Formula & Space group & Case & measured & Method & Remark & Result \\
\hline
hexagonal Hf3Zr3NiBi2 & P-62m & - & - & r²SCAN & - & nearest neighbours (Hf–Ni) 2.59 Å; nearest neighbours (Zr–Bi) 3.03 Å \\
monoclinic Zr2NiAl & P21/m & - & - & r²SCAN & - & energy of formation -0.45 eV/atom \\
tetragonal Sc2Zr2Cd & I4/mmm & - & - & TM & - & density of states within about 0.2 eV of the Fermi level 1.038 states/eV per atom \\
orthorhombic Ba5Si2N6(010) slab & P212121 & Ba termination above Ba, N and N & - & r²SCAN & The ionisation energy lies outside the usual range, so it may be wrong & calculated gap at face 0.17 eV \\
tetragonal Ca2RhIr3Sb4 & P-4m2 & - & - & r²SCAN & - & electrons per atom (filled shells, Rh 4d) 8.6; band centre from the Fermi level (filled shells, Rh 4d) -2.70 eV; electrons per atom (filled shells, Ir 5d) 8.3; band centre from the Fermi level (filled shells, Ir 5d) -3.03 eV; electrons per atom (filled shells, Sb 5s) 1.6; band centre from the Fermi level (filled shells, Sb 5s) -10.48 eV \\
orthorhombic Ba3Dy2P4S16 & Pbcn & - & - & rev-vdW-DF2 & - & energy of formation -1.25 eV/atom \\
rhombohedral Sr3Sc4O9 & R3 & - & - & PBEsol ΔSCF, scaled to measurement & - & estimated energy of Ce³⁺'s lowest 4f-5d absorption 2.91 eV \\
P41212 SiO2(100) on P-1 HfZrO4(101) [baddeleyite (-101)] & - & - & - & r²SCAN+rVV10 & - & work of separation 3.23 J/m²; shortest distance across 1.63 Å; interface dipole 5.30 eV \\
tetragonal AgPbTeF & P4/nmm & - & - & r²SCAN & doubtful & hole mass (harmonic mean over directions) 0.695 m_e \\
orthorhombic Rb2LiVS4 & Fddd & - & volume 27.53 Å³/atom (diffraction) & HSE & - & volume 28.8 Å³/atom \\
monoclinic HgZnF5 & C2/c & - & - & r²SCAN & - & electrons per atom (filled shells, Hg 5d) 9.6; band centre from the Fermi level (filled shells, Hg 5d) -4.44 eV; electrons per atom (filled shells, Zn 3d) 9.8; band centre from the Fermi level (filled shells, Zn 3d) -3.90 eV; electrons per atom (filled shells, F 2p) 5.7; band centre from the Fermi level (filled shells, F 2p) -2.55 eV \\
AlSb & - & tellurium on the antimony site & - & r²SCAN+rVV10 with HSE06 band edges & further charges may be stable & transition level above valence band (+1/-1) 1.64 eV; transition level below conduction band (+1/-1) 0.12 eV \\
monoclinic InAl2Sb3 & Cc & - & - & r²SCAN+rVV10 & - & rms displacement at 298 K (In, a) 0.117 Å; rms displacement at 298 K (In, b) 0.117 Å; rms displacement at 298 K (In, c) 0.121 Å; rms displacement at 298 K (Al, a) 0.109 Å; rms displacement at 298 K (Al, b) 0.109 Å; rms displacement at 298 K (Al, c) 0.111 Å \\
orthorhombic TiMoB4 & Immm & - & - & r²SCAN & - & states at the Fermi level per eV per atom of its element (Ti 3d) 0.50; states at the Fermi level per eV per atom of its element (Mo 4d) 0.88; states at the Fermi level per eV per atom of its element (B 2p) 0.089 \\
strontiofluorite (SrF2) & - & - & highest zone-centre phonon 383 cm⁻¹ (fluorite, 300 K) & B3LYP & without LO-TO splitting & top optical phonon 277 cm-1 \\
rhombohedral Tl3Dy3HfS8 & R-3m & - & - & r²SCAN+rVV10 & - & field gradient Vzz (Tl) -8.99 ×10²¹ V/m²; field gradient's asymmetry (Tl) 0.10; field gradient Vzz (Hf) 0.69 ×10²¹ V/m²; field gradient's asymmetry (Hf) 0.00; quadrupole coupling size (Hf) 56.5 MHz; highest NQR line (Hf) 12.1 MHz \\
monoclinic AgSbS2 & C2/c & n-type conduction & - & HSE06 + SOC & - & Seebeck coefficient at 900 K (doping 1e+18 per cm³) -649 μV/K; Seebeck coefficient at 900 K (doping 1e+19 per cm³) -451 μV/K; Seebeck coefficient at 900 K (doping 1e+20 per cm³) -255 μV/K; Seebeck coefficient at 900 K (doping 1e+21 per cm³) -82 μV/K \\
rhombohedral Li2CdZnF6 & R3 & - & - & HSE & - & calculated band gap 6.34 eV \\
Ti6Al2O & Fm-3m & on the lattice of Ti6In2O & - & HSE & - & calculated smallest direct gap 0.485 eV \\
AgTiF6 & P-1 & - & - & r²SCAN and HSE06 & - & strongest infrared line 471 cm-1; strongest infrared line's intensity 1326 km/mol; total infrared intensity 4389 km/mol; highest polar longitudinal frequency 743 cm-1 \\
monoclinic Ba8CuZnGa2N8 & C2/m & - & - & optB86b-vdW & - & volume 22.0 Å³/atom \\
hexagonal RbMg(CO3)F & P-62m & - & - & r²SCAN & - & electron Frohlich coupling 3.76; electron polaron binding 185 meV; electron polaron mass 1.3 m_e; hole Frohlich coupling 9.79; mean longitudinal polar phonon 46 meV \\
amorphous Hf92Al8 oxide & - & - & - & r²SCAN+rVV10 & a learned potential made the glass & mean Born charge (Al) 3.17 e; mean Born charge (Hf) 4.95 e; mean Born charge (O) -2.45 e \\
Ag3AuSe2 & I4132 & Bi substituting for Se, 1 in 8 & - & WC & - & calculated gap between filled and empty levels 0.000 eV \\
orthorhombic Mg5Pd6In & Immm & - & - & r²SCAN & - & field gradient Vzz (In) 0.35 ×10²¹ V/m²; field gradient's asymmetry (In) 0.77; quadrupole coupling size (In) 6.49 MHz; highest NQR line (In) 1.03 MHz \\
tetragonal TiCrCo2 & P4/mmm & - & - & r²SCAN & - & log moment slope with log volume 1.03; hydrostatic bulk modulus 182 GPa \\
orthorhombic Sc4CuAg3O8 & Imm2 & - & - & SevenNet-0 (machine-learned potential) & - & transverse speed of sound in a polycrystal 2.650 km/s; elastic Debye temperature 369.5 K \\
rhombohedral HfTiWC2 & R3m & - & - & r²SCAN & - & lattice constant a 3.122 Å; lattice constant c 22.25 Å; density 11.52 g/cm³; mean distance to the nearest neighbour 2.171 Å \\
triclinic CsCuIBr6 & P1 & - & - & r²SCAN+rVV10 & - & nearest neighbours (Cu–Br) 2.31 Å; nearest neighbours (I–Br) 2.62 Å; nearest neighbours (Cs–Br) 3.59 Å \\
monoclinic Ca8Mg2Zn & C2/m & - & - & r²SCAN & metallic, and in good metals electrons carry most of the heat & bulk over shear modulus 2.32; longitudinal sound speed 4.32 km/s; transverse sound speed 2.26 km/s; mean sound speed 2.53 km/s; Debye temperature 229 K; minimum lattice thermal conductivity 0.46 W/(m K) \\
Ti2SiP3 & P-4m2 & - & - & r²SCAN & - & unscreened plasma energy of free electrons 3.78 eV; least unscreened plasma energy over polarisations 1.59 eV; lowest plasmon 20.22 eV; sunlight absorbed by an opaque piece 49 %; daylight through a 10 nm film 16 %; width of hyperbolic range 0.00 eV \\
triclinic C4H12BN & P-1 & - & - & r²SCAN+rVV10 & - & energy above hull 164 meV/atom; cohesive energy 4.09 eV/atom; density 1.09 g/cm³ \\